We ran DFT (r2SCAN) on TiS in P-6m2 and found that its volume is 15 Å³ per atom. When TiS (R-3m) is measured, the volume is 14.86 Å³/atom (diffraction).